MACE-MPA-0 (machine-learned potential) run on V₂Al₅Fe in #65 finished: volume per atom = 14 A^3/atom
r²SCAN run on Mg₁₃Ga₃ in #38 finished: 450 nm reflectance = 86 %, 550 nm reflectance = 86 %, 633 nm reflectance = 86 %, 650 nm reflectance = 86 %
HSE run on Cs₂InBiI₆ in #146, +0.75% shear strain between [1-100] and [0001] finished: theoretical electronic band gap = 0.8 eV
vdW-DF3-opt1 run on C₄F₁₂O₅Sb₂ in #15 finished: theoretical minimum vertical band gap = 3.853 eV
r2SCAN+rVV10 run on LiNpI₆ in #162 finished: maximum sphere-projected spin moment = 2.83 μB
r²SCAN run on Nb₆VW in #38 finished: ⟨q_Bader⟩(Nb) = 0.13 e, ⟨q_Bader⟩(V) = 0.32 e, ⟨q_Bader⟩(W) = -1.09 e
r2SCAN+rVV10 run on amorphous HfO₂-Nb₂O₅-Y₂O₃-La₂O₃ (molar ratio 73.4:12.7:7.6:6.3) (remark: a learned potential made the glass) finished: ρ = 7.60 g/cm^3
GGA-PBEsol run on KIrSe₂ in #166 finished: incompressibility = 62 GPa
r²SCAN run on SrAg₂ZnGa in #44 finished: Sr-site V_zz = -1.17 ×10²¹ V/m², quadrupole asymmetry parameter for strontium = 0.70, absolute value of the nuclear quadrupole coupling constant of strontium = 8.62 MHz, highest Sr NQR frequency = 1.38 MHz, Zn-site V_zz = 1.88 ×10²¹ V/m², quadrupole asymmetry parameter for zinc = 0.24
HSE06 + spin-orbit coupling run on InSbS in #8 finished: intrinsic thermopower along the most conductive direction at 600 K = -633 μV/K, intrinsic thermopower along the most conductive direction at 900 K = -418 μV/K, intrinsic S at T = 600 K along the principal axis with the second-largest σ = -43 μV/K, intrinsic S at T = 900 K along the principal axis with the second-largest σ = -37 μV/K, undoped Seebeck coefficient along the third-best conducting direction at 600 K = -428 μV/K, undoped Seebeck coefficient along the third-best conducting direction at 900 K = -312 μV/K
r²SCAN run on LaPtCuGa₂ in #129 finished: free-carrier plasma energy without interband screening = 4.18 eV, lowest bare plasma energy over all polarisations = 3.71 eV, first (lowest) plasmon energy = 13.14 eV, −Re(ε)/Im(ε) at a wavelength of 633 nm = 0.37, solar absorptivity of the opaque material = 39 %, fraction of daylight transmitted by a 10-nm-thick film = 29 %
r²SCAN run on AgWSbO₆ in #163 finished: effective LO phonon energy ħω_LO = 42 meV
r²SCAN run on Mg₂SeTe in #166 finished: minimum optical phonon frequency ω_min at the Γ point (imaginary modes negative) = 78.06 cm⁻¹, orientation-averaged phonon thermal conductivity at room temperature = 2.593 W/mK, phonon thermal conductivity perpendicular to the c-axis at room temperature = 2.485 W/mK, lattice thermal conductivity in the c direction at room temperature = 2.811 W/mK, direction-averaged lattice contribution to the thermal conductivity at room temperature with every element isotopically pure = 2.624 W/mK
r2SCAN+rVV10 run on Cs₂SnSb₂S₆ in #147 finished: centroid of the occupied Sb 5s PDOS (E_VBM = 0) = -8.20 eV, number of 5p electrons per antimony atom in filled states = 2.6, number of 3p electrons per sulfur atom in filled states = 4.7, centroid of the occupied S 3p PDOS (E_VBM = 0) = -1.92 eV
r²SCAN run on Ti₂RhCu in #139 finished: plasma frequency ω_p = 3.76 eV, rms band velocity at the Fermi level = 3.10 ×10⁵ m/s, ρ_0 × λ = 11.9 ×10⁻¹⁶ Ω m², ω_p,min = 3.66 eV, maximum plasma frequency = 3.95 eV, ρλ along the most favorable axis = 11.0 ×10⁻¹⁶ Ω m²
MS1 run on Ga₃AlSb₂P₂ in #35 finished: E_f = -0.3 eV/atom
r²SCAN run on VMnGa in #107, +1.5% uniaxial strain along [001] finished: minimum optical phonon frequency ω_min at the Γ point (imaginary modes negative) = 192.9 cm⁻¹
r²SCAN run on Sm₃Ru₂Ge₂ in #57 finished: ⟨q_Bader⟩(Sm) = 1.38 e, ⟨q_Bader⟩(Ru) = -1.14 e, ⟨q_Bader⟩(Ge) = -0.93 e
GGA-PBEsol run on In₄AlAs₅ in #119 finished: minimum optical phonon frequency ω_min at the Γ point (imaginary modes negative) = 43.15 cm⁻¹
r²SCAN run on Ba₄PdAu₃ in #25 finished: theoretical electronic band gap = 0.0 eV
HSE run on SrHg₂In₂ in #139 finished: minimum optical phonon frequency ω_min at the Γ point (imaginary modes negative) = 36.20 cm⁻¹
r2SCAN+rVV10 run on K₅CoO₂Te in #123 finished: magnetization M = 0.0 μB/atom
r²SCAN run on Cs₂Rb₂BeAsP in #160 finished: static dielectric constant κ = 8
r²SCAN run on WN (tungsten mononitride) in #8 finished: C44 = 191 GPa, C55 = 206 GPa, C66 = 198 GPa, C15 = 4.6 GPa, C25 = 15.5 GPa, C35 = 4.4 GPa
r2SCAN+rVV10 with HSE06 band edges run on MgHgZn₂Se₄ in #121, Li dopant on a Zn site (LiZn) (remark: further charges may be stable) finished: (−/0) CTL above the VBM = 0.21 eV, (−/0) CTL below the CBM = 1.77 eV
r²SCAN run on YIrH₆ in #166 finished: bandgap pressure coefficient α_P = -15.9 meV/GPa, theoretical derivative of the band gap with respect to ln V = 1.36 eV, theoretical direct-gap volume deformation potential a_V = -0.67 eV, modulus of hydrostatic compression = 85.5 GPa
r²SCAN run on Sc₆Ge₂SiSe₃ in #12 finished: 3d-projected local density of states at the Fermi level per eV per scandium atom = 0.20, 4s-projected local density of states at the Fermi level per eV per germanium atom = 0.001, 4p-projected local density of states at the Fermi level per eV per germanium atom = 0.15, 3p-projected local density of states at the Fermi level per eV per silicon atom = 0.15, 4p-projected local density of states at the Fermi level per eV per selenium atom = 0.044
GGA-PBEsol run on CoPdGe in #62 finished: incompressibility = 190 GPa
r2SCAN+U run on MnV(PO4)2 in P1 finished: first-neighbor distance r(P–O) = 1.49 angstrom, first-neighbor distance r(V–O) = 1.81 angstrom, first-neighbor distance r(Mn–O) = 1.88 angstrom
r²SCAN run on Ca₃Ag₈In in #160 finished: width of the energy range where the principal components of Re ε differ in sign = 0.00 eV, average interband dielectric loss factor ε″ over the 800–2500 nm band = 50
DD-r2SCANH run on AlN (aluminium nitride) in #216, +3.38% shear strain between [110] and [001] finished: theoretical minimum vertical band gap = 6.309 eV; vs expt.: AlN (F-43m): smallest direct gap = 5.93 eV (film, spectroscopic ellipsometry)
r2SCAN+rVV10 run on CuScTe₂ in #10 finished: absorptive part of the interband relative permittivity at 0.5 eV = 0.04, absorptive part of the interband relative permittivity at 0.75 eV = 0.51, absorptive part of the interband relative permittivity at 1 eV = 4.3, absorptive part of the interband relative permittivity at 1.25 eV = 9.5, absorptive part of the interband relative permittivity at 1.5 eV = 13, absorptive part of the interband relative permittivity at 2 eV = 11